Calculated properties

| Crystal | Space group | Theory | Result | experimental value |
|---|---|---|---|---|
| Mg₂IrO₄ | C2/m, No. 12 | PET-OMat, harmonic, at constant volume, on a structure that the potential relaxed and DFT didn't | harmonic heat capacity at 298 K by a learned potential 130.2 J/(mol K) | - |
| HfNi₂Rh | P4/mmm, No. 123 | r²SCAN | energy above hull 0.0 meV/atom; cohesive energy 5.89 eV/atom; states at Fermi level 0.57 per eV per atom; unenhanced Sommerfeld coefficient 5.32 mJ/(mol K²); density 12.26 g/cm³; formation energy with spin-orbit coupling -0.612 eV/atom | - |
| W3Mo | P4/mmm | PBEsol | lowest optical phonon at the zone centre (negative if imaginary) 125.3 cm⁻¹; mean linear thermal expansion coefficient at 300 K 4.628 10⁻⁶/K; thermal expansion coefficient across the c axis at 300 K 4.514 10⁻⁶/K; thermal expansion coefficient along the c axis at 300 K 4.857 10⁻⁶/K; mean Grüneisen parameter at 300 K 1.723; heat capacity at constant pressure at 300 K 96.12 J/(mol K) | - |
| CrB-type ScSi | Cmcm | r2SCAN, harmonic, at constant volume | harmonic heat capacity at 298 K by r2SCAN 43.6 J/(mol K) | - |
| Li₃GaSiO₅ | Pna2₁, No. 33 | r²SCAN | isochoric heat capacity (50 K) 13 J/(mol K); isochoric heat capacity (100 K) 50 J/(mol K); isochoric heat capacity (200 K) 123 J/(mol K); isochoric heat capacity (298 K) 169 J/(mol K); isochoric heat capacity (600 K) 222 J/(mol K); isochoric heat capacity (1000 K) 239 J/(mol K) | - |
| CoInTaS₃ | P2₁/m, No. 11 | r²SCAN | energy above hull 104 meV/atom; cohesive energy 4.77 eV/atom; states at Fermi level 0.20 per eV per atom; unenhanced Sommerfeld coefficient 2.82 mJ/(mol K²); density 6.15 g/cm³; formation energy with spin-orbit coupling -0.772 eV/atom | - |
| Ca₂RhSbO₆ | P2₁/c, No. 14 | r²SCAN | vibrational entropy (50 K) 7 J/(mol K); vibrational entropy (100 K) 38 J/(mol K); vibrational entropy (200 K) 116 J/(mol K); vibrational entropy (298 K) 186 J/(mol K); vibrational entropy (600 K) 337 J/(mol K); vibrational entropy (1000 K) 458 J/(mol K) | - |
| Ba₆RhIn₂ | P2₁/c, No. 14 | r²SCAN | energy above hull 18 meV/atom; cohesive energy 2.85 eV/atom; states at Fermi level 0.46 per eV per atom; unenhanced Sommerfeld coefficient 9.63 mJ/(mol K²); density 4.58 g/cm³ | - |
| Cr₈Ni | C2/m, No. 12 | PBEsol+DMFT | electronic heat capacity coefficient γ 34.641 mJ/(mol K²) | - |
| hexagonal vanadium disilicide (VSi2) | - | a learned potential, quasi-harmonic to first order, at constant pressure, without any electrons' part, on a structure that the potential relaxed and DFT didn't | heat capacity at constant pressure at 300 K by a learned potential 63.3 J/(mol K) | heat capacity 15.379 cal/(mol K) (298 K) |
| Zr3TiZn2 | Cmmm | r²SCAN | energy above hull 26 meV/atom; cohesive energy 4.31 eV/atom; states at Fermi level 0.81 per eV per atom; unenhanced Sommerfeld coefficient 11.46 mJ/(mol K²); density 6.52 g/cm³ | - |
| cobalt monosilicide (CoSi) | C2/m, No. 12 | r²SCAN | lowest optical phonon at the zone centre (negative if imaginary) 207.3 cm⁻¹; mean linear thermal expansion coefficient at 300 K 8.691 10⁻⁶/K; mean Grüneisen parameter at 300 K 1.804; heat capacity at constant pressure at 300 K 43.46 J/(mol K); entropy at 298.15 K 41.42 J/(mol K) | CoSi (P213): linear thermal expansion coefficient 9.8 10⁻⁶/K (300 K, dilatometry), heat capacity 43.6 J/(mol K) (298 K), standard entropy 10.2 cal/(mol K) (298 K) |
| Y₂Ni₂O₇ | Fd3̄m, No. 227 | a learned potential, quasi-harmonic to first order, at constant pressure, without any electrons' part, on a structure that the potential relaxed and DFT didn't | heat capacity at constant pressure at 300 K by a learned potential 204 J/(mol K) | - |
| Ti₂CuPdGa₂ | P6̄m2, No. 187 | PBEsol+DMFT | electronic heat capacity coefficient γ 15.456 mJ/(mol K²) | - |
| Hf2Ta3VC6 | P-3m1 | PBEsol+DMFT | electronic heat capacity coefficient γ 9.79 mJ/(mol K²) | - |
| VReNbS6 | Cm | PBEsol+DMFT | electronic heat capacity coefficient γ 15.696 mJ/(mol K²) | - |